Simulation summary

DFT-r2SCAN gives FeOCl [Pmmn] a spin moment per Fe atom of 3.74 Bohr magnetons.
In the lab, Fe3Si (Fm-3m) shows an ordered moment of 2.15 μB (Cu2MnAl type, for Fe, Fe II site). PBE+D3 gives gupeiite (triiron silicide) a spin moment per Fe atom of 2.48 Bohr magnetons.
As measured, Ba2BiFeS5 (Pnma) has an ordered moment of 3.78 μB (orthorhombic Pnma, for Fe, neutron powder diffraction). DFT-HSE06 gives Ba2BiFeS5 [No. 62] a spin moment per Fe atom of 3.68 Bohr magnetons.
Experiment gives LaFeO3 (Pnma) an ordered moment of 4 μB (for Fe, 290 K, neutron powder diffraction). r2SCANh gives lanthanum ferrite perovskite [No. 62] a spin moment per Fe atom of 3.92 Bohr magnetons.
In the lab, LuFeO3 (P63cm) shows an ordered moment of 2.84 μB (for Fe, at 6 K, by neutron diffraction, on a bulk sol-gel sample). r2SCAN+D4 predicts that LuFeO3 orthoferrite has a spin moment per Fe atom of 3.79 Bohr magnetons.
LAK gives Fe2(SeO3)3 [P63/m] a spin moment per Fe atom of 3.92 Bohr magnetons.